Compound	Symmetry	Case	lab value	Theory	Average volume per atom [Å^3/atom]
monoclinic Be2CuNa2O4	C2/m	-	-	r2SCAN meta-GGA	10.8
rhombohedral perovskite KNbO3	-	+2% (11-20) biaxial strain	unstrained KNbO3 (P4mm): volume 12.98 Å³/atom (diffraction)	GGA-PBEsol	13.2
ScAgZnIn	F-43m	-	-	r2SCAN meta-GGA	18.5
tetragonal BMgN2Na	I-4m2	-2.25% strain applied along the [001] axis	-	r2SCAN meta-GGA	14.6
Cd4SeTe3	Cmmm	-	-	GAM	30.2
trigonal Be2HgS2Te	P3m1	-	-	HSE06 hybrid DFT	20.6
TaNiP8	P-31c	-	-	r2SCAN meta-GGA	15.2
tetragonal Al8DyFe4	I4/mmm	-	-	r2SCAN meta-GGA	14.6
orthorhombic AlMg3Sn2	Cmmm	-	-	r2SCAN meta-GGA	21.8
tetragonal Co2PdPtSi2	P-4m2	-	-	MACE-MPA-0 (machine-learned potential)	13.9
Cd2HgZnSe4	Cm	-1.6% biaxial strain in the (001) plane	-	PET-OMat-S (machine-learned potential)	28.0
tetragonal Cl2OPd2	I4_1/amd	-	-	r2SCAN meta-GGA	20.0
Li5BiO	P4/nmm	-	-	r2SCAN meta-GGA	16.7
monoclinic B4CuLi2O10Pb2	C2/c	-	-	r2SCAN meta-GGA	12.1
HfMnRhIr	P-42m	-	-	GGA-PBEsol	15.3
RhPtAl2	P4/mmm	-	-	DFT-LDA	13.5
orthorhombic CN3RuTi3	Pmm2	-	-	r2SCAN meta-GGA	9.8
tetragonal Co2Fe5Ni	I4/mmm	+2% (001) biaxial strain	-	GGA-PBEsol	11.2
InGa3Te2Se2	R3m	-0.5% biaxial strain in the (0001) plane	-	r2SCAN+D3(BJ)	28.4
Ti4CN3	Pm-3m	-	-	r2SCAN meta-GGA	9.6
orthorhombic Ag4Ga5Mg2	Immm	-	-	r2SCAN meta-GGA	18.1
tetragonal CFe2SnW	P4/mmm	-	-	r2SCAN meta-GGA	13.1
triclinic C3H10Cl2N2O4	P-1	-	volume 9.76 Å³/atom (100 K, diffraction)	r2SCAN+rVV10	9.4
monoclinic Fe4Hf3In	C2/m	-	-	HSEsol	14.6